First-principles data

PET-OMAD, anharmonic (SCPH), at 300 K, on a structure that the potential relaxed and DFT didn't predicts that ordered Cd0.8Zn0.2O (space group Cmc21) (temperature: 300) has a MLIP-based SCPH volume V at T = 300 K of 15.20 Å³/atom and a lattice vibrational entropy at T = 300 K (SCPH, ML force field) of 57.4 J/(mol K).

PET-MAD, anharmonic (SCPH), at 300 K, on a structure that the potential relaxed and DFT didn't predicts that Sr2Nb5O9 (space group P4/mmm) (temperature: 300) has a MLIP-based SCPH volume V at T = 300 K of 13.10 Å³/atom and a lattice vibrational entropy at T = 300 K (SCPH, ML force field) of 368 J/(mol K). When it is measured, the volume is 12.91 Å³/atom (293 K, diffraction).

PET-MAD, anharmonic (SCPH), at 300 K, on a structure that the potential relaxed and DFT didn't gives TcO3 (technetium trioxide) (space group Pm-3m) (temperature: 300) a MLIP-based SCPH volume V at T = 300 K of 13.08 Å³/atom and a lattice vibrational entropy at T = 300 K (SCPH, ML force field) of 66.8 J/(mol K).

PET-OMAD, anharmonic (SCPH), at 300 K, on a structure that the potential relaxed and DFT didn't gives Y3NiZn3Ge2 (space group P-62m) (temperature: 300) a MLIP-based SCPH volume V at T = 300 K of 18.57 Å³/atom and a lattice vibrational entropy at T = 300 K (SCPH, ML force field) of 314.1 J/(mol K).